Computed values

HSE06 gives BaSrTe2 (P4/mmm) a theoretical lowest direct bandgap of 2.383 eV.
r2SCAN gives Cu7Ag (C2/m) an unscreened Drude ħω_p of 8.68 eV, a minimum principal-axis bare plasma energy ħω_p,min of 8.50 eV, a quasi-static Q_LSPR (−ε_1/ε_2) at 633 nm of 1.4, a fraction of incident sunlight absorbed by an opaque specimen of 19 %, a fraction of daylight transmitted by a 10-nm-thick film of 41 % and a spectral width of the hyperbolic regime of 0.00 eV.
r2SCAN+U gives Mg2FeAsO6 (R3) an average on-site force constant of Mg of 186 N/m, an average on-site force constant of Fe of 251 N/m, an average on-site force constant of As of 522 N/m and an average on-site force constant of O of 236 N/m.
r2SCAN+rVV10 gives K(NH3)OH (C2/m) a convex hull distance ΔE_hull of 12 meV per atom, an atomization energy per atom of 3.39 eV atom⁻¹ and a crystallographic density D_x of 1.67 g/cc.
r2SCAN+rVV10 predicts that C6H6CdN4 (P-1) has a mean net atomic charge of Cd from Bader analysis of 1.23 e, a mean net atomic charge of C from Bader analysis of 0.63 e, a mean net atomic charge of N from Bader analysis of -1.39 e and a mean net atomic charge of H from Bader analysis of 0.09 e.
r2SCAN with HSE06 band edges predicts that a crystalline Be electrode on ZrO2 (remark: a learned potential made the glass; doubtful) has a Schottky barrier Φ_p of 3.646 eV.
r2SCAN+rVV10 predicts that WReON3H2 (Pm) has a formation energy from the elements of -0.75 eV atom⁻¹.
r2SCAN+rVV10 predicts that Rb2IrBr4F2 (I4/mmm) has a convex hull distance ΔE_hull of 56 meV per atom, an atomization energy per atom of 3.40 eV atom⁻¹, a crystallographic density D_x of 4.81 g/cc and a ΔE_f with SOC of -1.530 eV atom⁻¹.
r2SCAN+U predicts that Ra2La2Fe4O11 (Cmmm) has a volume of 13.3 Å³ per atom.
r2SCAN predicts that TlAlCl2F4 (C2/m) (remark: doubtful) has a harmonic average of the effective mass of holes over crystal directions of 1.202 m₀.
r2SCAN gives HfO2 (C2/m) a K/G of 3.30, a longitudinal sound velocity of 5.66 km/s, a transverse sound velocity of 2.63 km/s, a mean acoustic wave velocity of 2.96 km/s, a Debye temperature (Θ_D) of 361 K and a κ_L,min of 1.0 W/(m·K). In experiments on HfO2 (P21/c), the Debye temperature is 484 K (polycrystal, from elastic constants, from sonic-resonance elastic moduli).
PBEsol gives a neutral Co-on-Mn antisite in MnCo2Ga3 (P4/mmm) (24-atom cell, from the pure elements) a formation energy of 0.00 eV.